Computed values

Task: estimate the r²SCAN with HSE06 band edges result for chlorine incorporated on the oxygen sublattice (Cl$_{\mathrm{O}}$) in Lu$_2$ZrO$_5$ (#63) (site 8f at 0 0.05 0.62).
Answer: zero phonon line (hole capture at charge 0) 4.55 eV, relaxation energy (hole capture at charge 0) 1.17 eV, emission peak if radiative (hole capture at charge 0) 3.38 eV and emission width at 300 K (hole capture at charge 0) 0.65 eV

Task: estimate the HSE06 result for KPtPS4 (I4/mcm).
Answer: calculated band gap 2.8 eV

Task: estimate the DD-r²SCANH with spin-orbit coupling result for Tl2Hg3Te4 (C2/c) (on the r2SCAN+rVV10 structure).
Answer: calculated band gap 1.2 eV
As measured, it has an optical gap of 0.9 eV (at an unstated temperature).

Q: What does LDA give for Sc$_4$SnGeSe$_2$ (#10)?
A: The formation energy is -1.3 eV per atom.

Q: What does HSEsol give for a sheet of PdSeICl (#2) (1 layer)?
A: The calculated band gap is 2.0 eV.

Q: What does r2SCAN give for MgNiSn$_3$ (#12)?
A: The field gradient Vzz (Mg) is -0.63 ×10²¹ V/m², the field gradient's asymmetry (Mg) is 0.39, the quadrupole coupling size (Mg) is 3.04 MHz, the highest NQR line (Mg) is 0.887 MHz, the field gradient Vzz (Ni) is -0.81 ×10²¹ V/m² and the field gradient's asymmetry (Ni) is 0.08.

Q: What does HSE06 give for a neutral Ti-on-Nb antisite (site 1 of 3) in Ti4Nb3 (P21/m) (28-atom cell)?
A: The density of states within about 0.4 eV of the Fermi level is 1.056 states/eV per atom.

Task: estimate the r²SCAN+rVV10 result for C$_{11}$H$_{10}$N$_2$O$_5$S (#2).
Answer: mean Bader basin volume (C) 9.1 Å³, mean Bader basin volume (H) 6.2 Å³, mean Bader basin volume (O) 17.0 Å³, mean Bader basin volume (N) 14.1 Å³ and mean Bader basin volume (S) 4.1 Å³

Task: estimate the r2SCAN result for CoHf2N2 (I4/mmm).
Answer: shear modulus 169 GPa and Young's modulus 417 GPa

Q: What does r2SCAN give for Sr2Mg4Zn3Al (P-4m2)?
A: The nearest neighbours (Mg–Zn) is 2.71 Å, the nearest neighbours (Mg–Al) is 2.76 Å and the nearest neighbours (Sr–Mg) is 3.49 Å.

Q: What does HSE06 give for neutral antisite gold on the zinc sublattice (Au$_{\mathrm{Zn}}$) in Sr$_2$Au$_3$ZnGa$_4$ (#115) (40-atom cell, from the pure elements) (remark: doubtful: it includes the strain energy of another functional's geometry)?
A: The formation energy is -0.5 eV.

Q: What does r²SCAN+U+rVV10 give for CrRhCl$_6$ (#5)?
A: The magnetic moment is 0.4 μB per atom.

Task: estimate the r²SCAN shifted to the HSE06 gap with spin–orbit coupling result for Cs$_3$Pb$_2$SnCl$_9$ (#164).
Answer: calculated onset above band gap 0.18 eV, onset of direct absorption at 10 per μm 2.55 eV, direct absorption at 589 nm 3.0 per μm and efficiency of an ideal solar cell 0.5 μm thick by direct absorption 27.0 %

Q: What does r²SCAN+U and HSE06 give for Na$_2$UO$_2$(BO$_3$) (#63)?
A: The electronic permittivity is 2.99, the ionic permittivity is 9.70, the refractive index is 1.73, the birefringence is 0.016, the reflectance below the gap is 0.071 and the electronic polarisability is 10.9 Å³ per formula unit.

Task: estimate the PBEsol result for cubic rhenium trioxide (remark: without LO-TO splitting).
Answer: highest zone-center phonon 716 cm⁻¹

Task: estimate the r²SCAN+rVV10 result for C$_{16}$H$_{17}$NO$_4$ (#4).
Answer: hole mass (at 2° from a) 24 m_e

Task: estimate the r²SCAN+U and PBEsol+U result for Ce$_3$BeCrS$_7$ (#173).
Answer: largest longitudinal e 1.21 C/m², largest longitudinal d 19.4 pC/N, largest shear d 20.0 pC/N, size of hydrostatic d 8.8 pC/N, largest longitudinal g 101 mV m/N and largest thickness coupling k2 9.3 %

Task: estimate the HSE06 result for 1212-type TlSr$_2$YCu$_2$O$_7$.
Answer: electronic permittivity 4.98, refractive index 2.23, birefringence 0.001, reflectance below the gap 0.145 and electronic polarisability 23.5 Å³ per formula unit

Task: estimate the r2SCAN result for MnCu$_6$Ge$_2$ (#12).
Answer: largest spin moment within a sphere 3.73 μB

Task: estimate the HSE06 result for tungsten incorporated on the niobium sublattice (W$_{\mathrm{Nb}}$) in Ca$_2$LaNbO$_6$ (#7).
Answer: transition level above valence band (+1/0) 3.88 eV, transition level below conduction band (+1/0) 1.22 eV, transition level above valence band (0/-1) 4.39 eV and transition level below conduction band (0/-1) 0.71 eV

Q: What does r2SCAN give for sulvanite-type Cu3TaS4 (P-43m)?
A: The powder d is 5.66 pm/V, the largest d with pump and harmonic polarised alike is 7.73 pm/V, the refractive index is 2.411 and the Miller ratio is 0.051 pm/V.
Measurements on Cu3TaS4 (P-43m) find a refractive index of 2.19 (film, at 852 nm, optical interference fringes).

Q: What does r²SCAN+U give for Magnéli phase Ti$_6$O$_{11}$?
A: The largest atomic moment is 0.58 μB, the magnetisation is 0.00 T and the lead of parallel spins over the best other order is -3 meV per magnetic atom.

Task: estimate the PBEsol result for YV$_2$Ga$_2$ (#139) (at 5 GPa).
Answer: lowest optical phonon at the zone centre (negative if imaginary) 149.7 cm⁻¹

Q: What does r²SCAN+rVV10 give for ZrSe$_2$S (#11)?
A: The elastic constant (C46) is -0.9 GPa.

Q: What does r²SCAN+rVV10 give for a tetragonal AgTaF$_6$ (110)/orthorhombic Ag$_2$SiO$_3$ (001) junction?
A: The work of separation is 0.77 J/m², the shortest distance across is 2.15 Å and the interface dipole is 0.23 eV.

Q: What does HSE06 give for Tl2Ba2Pb2Mg3Ge4S16 (I-42d)?
A: The calculated band gap is 3.2 eV.

Q: What does r²SCAN+U give for SrPu4O12 (C2/m)?
A: The magnetisation is 0.41 T.

Q: What does r2SCAN give for BaLa$_2$BeS$_5$ (#14)?
A: The electrons per atom (filled shells, Ba 5p) is 6.0, the band centre from the valence band top (filled shells, Ba 5p) is -12.22 eV, the electrons per atom (filled shells, La 5d) is 1.7, the electrons per atom (filled shells, La 4f) is 0.2, the band centre from the valence band top (filled shells, La 4f) is -1.45 eV and the electrons per atom (filled shells, S 3p) is 4.8.

Task: estimate the r2SCAN result for tetragonal copper manganese arsenide.
Answer: log moment slope with log volume 0.56 and hydrostatic bulk modulus 83.0 GPa

Task: estimate the r²SCAN+rVV10 with HSE06 band edges result for cubic InSb (110) with a rhombohedral KLuS$_2$ (0001) overlayer.
Answer: valence offset (film less substrate) 0.41 eV and conduction offset (film less substrate) 3.61 eV

Task: estimate the r2SCAN result for TlLu$_2$F$_7$ (#65).
Answer: field gradient Vzz (Tl) -6.83 ×10²¹ V/m², field gradient's asymmetry (Tl) 0.69, field gradient Vzz (Lu) 5.13 ×10²¹ V/m², field gradient's asymmetry (Lu) 0.15, quadrupole coupling size (Lu) 433 MHz and highest NQR line (Lu) 92.6 MHz

Task: estimate the r²SCAN+rVV10 shifted to the HSE06 gap result for C$_9$H$_{10}$N$_2$S (#2).
Answer: refractive index at 589 nm (at 9° from b) 1.63, refractive index at 589 nm (at 28° from a) 1.95 and refractive index at 589 nm (at 27° from c) 2.14